Formula & Symmetry & System & Method & Remark & Result & experiment \\
\hline
lithium nickel nitride Li$_{5}$NiN$_{2}$ & P6/mmm, #191 & double counting: following, kelvin: 600 & PBEsol+DMFT at 600 K, paramagnetic & - & DMFT gap in the paramagnetic phase 1.0 eV; largest dynamically screened local magnetic moment along a single axis in the paramagnetic phase (DMFT) 0.9 Bohr magnetons; largest single-axis instantaneous local moment from dynamical mean-field theory 1.11 Bohr magnetons & - \\
magnesium polonide (MgPo) & P6$_{3}$mc, #186 & - & HSEsol & - & calculated bandgap 1.80 eV & - \\
diplatinum silicide (Pt$_{2}$Si) & I4/mmm, #139 & +1.5% biaxial strain in the (001) plane & PBEsol & - & lowest zone-centre optic mode frequency (negative when imaginary) 143.8 1/cm; phonon-limited basal-plane resistivity at room temperature 5.336 μΩ cm; phonon resistivity ρ$_{ph}$ parallel to c at room temperature 4.549 μΩ cm; electron-phonon coupling parameter 0.307; mean free path l$_{e}$ of conduction electrons at room temperature 33.13 nm & Pt2Si (I4/mmm): resistivity 35.2 μΩ cm (film, 295 K, four-point probe) \\
intermetallic MnAuZn$_{2}$ & Fm$\bar{3}$m, #225 & - & r²SCAN & - & calculated density 10.67 g/cm3; decomposition energy (negative if stable) 36 meV per atom; cohesive energy of the solid 2.59 eV atom⁻¹; N(E$_{F}$) 0.28 per eV per atom & - \\
Ge$_{4}$Si & I4$_{1}$/a, #88 & - & r2SCAN+rVV10 & - & volume 22.0 Å³ per atom & - \\
zinc silicon arsenide (ZnSiAs$_{2}$) & Pna2$_{1}$, #33 & - & r²SCAN & - & calculated density 4.70 g/cm3; decomposition energy (negative if stable) 9 meV per atom; cohesive energy of the solid 3.24 eV atom⁻¹ & ZnSiAs2 (chalcopyrite, I-42d): density 4.7 g/cm³ \\
Tl2ZnF4 & I4/mmm & - & r²SCAN & - & volume 16.8 Å³ per atom & - \\
calcium hydride Ca$_{2}$H$_{3}$ & P$\bar{3}$m1, #164 & - & r2SCAN+rVV10 & - & volume 14.2 Å³ per atom & - \\
thallium gold selenide TlAu$_{3}$Se$_{2}$ & P$\bar{3}$m1, #164 & - & r2SCAN, of the electrons alone & - & linear birefringence 0.763; index of refraction 3.307 & - \\
cesium lanthanum telluride CsLaTe$_{2}$ & P6$_{3}$/mmc, #194 & - & PBE & - & formation energy from the elements -1.50 eV atom⁻¹ & - \\
diindium triselenide (In$_{2}$Se$_{3}$) & P2$_{1}$/m, #11 & - & r²SCAN & - & formation energy from the elements -0.68 eV atom⁻¹ & In2Se3 (phase not stated): formation enthalpy -326.4 kJ/mol, or -0.6766 eV/atom (298.15 K) \\
manganese iron chromium oxide Mn$_{3}$Fe$_{2}$CrO$_{8}$ & R3m, #160 & - & r2SCAN+U & the magnetic order is undecided & magnetic moment per atom 0.93 μB/atom & - \\
MgZnSe2 & P3m1 & - & PBEsol & - & directional harmonic mean hole mass ⟨1/m$_{h}$*⟩⁻¹ 0.334 m_e; polycrystalline shear modulus in the Voigt-Reuss-Hill approximation 19.14 GPa; VRH-averaged elastic modulus E 51.47 GPa; elastic modulus C$_{11}$ 82.48 GPa; elastic modulus C$_{12}$ 43.41 GPa & - \\
strontium thioaluminate (SrAl$_{2}$S$_{4}$) & P2$_{1}$/c, #14 & - & an estimate of Eu²⁺'s light (r2SCAN+U ΔSCF and a learned potential's force constants) & - & estimated Stokes shift of the Eu²⁺ emission 0.21 eV; estimated Eu²⁺ emission bandwidth at room temperature 180 meV & - \\
strontium actinium telluride SrAc$_{2}$Te$_{7}$ & Cmmm, #65 & - & r2SCAN+rVV10 & - & magnetic moment per atom 0.00 μB/atom & - \\
BaO & P63/mmc & - & r²SCAN & - & calculated smallest valence-to-conduction band separation at the same k-point 2.74 eV & BaO (NaCl type, Fm-3m): smallest direct gap 3.98 eV (single crystal, 2 K, direct gap at X point) \\
strontium lead titanium oxide Sr$_{2}$PbTiO$_{6}$ & P2$_{1}$/c, #14 & - & DD-r2SCANH with spin-orbit coupling & - & calculated bandgap 3.74 eV & - \\
RuReO6 & R-3 & - & HSE06 & - & Heyd–Scuseria–Ernzerhof (HSE06) energy gap E$_{g}$ 0.00 eV & - \\
barium cerium nitride BaCeN$_{2}$ & P6$_{3}$/mmc, #194 & - & r2SCAN+rVV10 & - & calculated density 6.95 g/cm3; decomposition energy (negative if stable) -117 meV per atom; cohesive energy of the solid 5.39 eV atom⁻¹ & - \\
Ba$_{3}$PBr$_{3}$ & P2$_{1}$/m, #11 & - & r²SCAN & - & volume 39.5 Å³ per atom & - \\
C16 Zr$_{2}$Fe & - & V$_\text{Fe}^{0}$, 24-atom cell & PBEsol & - & density of states within about 0.4 eV of the Fermi energy 1.181 states/eV per atom & - \\
LuMgSn & I4/mmm & - & r2SCAN+rVV10 & - & α$_{sol}$ (flat surface) 49 %; plasmonic quality factor −ε$_{1}$/ε$_{2}$ at 633 nm 0.00; optical reflectance for 633 nm light 44 %; visible light transmission (VLT) at 10 nm film thickness 25 %; polarised reflectance contrast ΔR at 633 nm 11 points; imaginary part of the interband dielectric function averaged over 800–2500 nm 24.0 & - \\
palladium zinc selenide Pd$_{5}$ZnSe & P4/mmm, #123 & - & r²SCAN & - & formation energy from the elements -0.34 eV atom⁻¹ & - \\
PbSb2O6-type strontium metaantimonate & P$\bar{3}$1m, #162 & - & HSE06 & - & calculated smallest valence-to-conduction band separation at the same k-point 5.14 eV; calculated density 5.43 g/cm3; decomposition energy (negative if stable) -127 meV per atom & - \\
HfZrSe2Te2 & P2/m & sheet, 2 layers & r2SCAN+D3(BJ) & - & energy of cleavage 0.35 J/m² & - \\
cubic Laves phase NaPt$_{2}$ & - & - & PBE & - & formation energy from the elements -0.36 eV atom⁻¹ & - \\
HfCl$_{2}$F$_{2}$ & I4/mmm, #139 & - & r²SCAN & - & formation energy from the elements -3.02 eV atom⁻¹ & - \\
Li$_{3}$Ta$_{2}$S$_{4}$Cl & R$\bar{3}$m, #166 & - & r²SCAN & - & calculated bandgap 1.22 eV & - \\
VGa2 & P6/mmm & - & r²SCAN & - & lowest zone-centre optic mode frequency (negative when imaginary) 63.64 1/cm & - \\
intermetallic Cu$_{3}$Pt & Fm$\bar{3}$m, #225 & - & LDA & - & calculated bandgap 0.00 eV & Cu3Pt (disordered fcc (A1), Fm-3m): band gap 0 eV (metallic, no gap) \\
barium cadmium phosphide BaCd$_{2}$P$_{2}$ & I4/mmm, #139 & - & r2SCAN+rVV10 & - & calculated density 5.75 g/cm3; decomposition energy (negative if stable) 75 meV per atom; cohesive energy of the solid 3.08 eV atom⁻¹ & - \\
Ba3Tl2P4 & C2/c & - & r²SCAN & - & formation energy from the elements -0.80 eV atom⁻¹ & - \\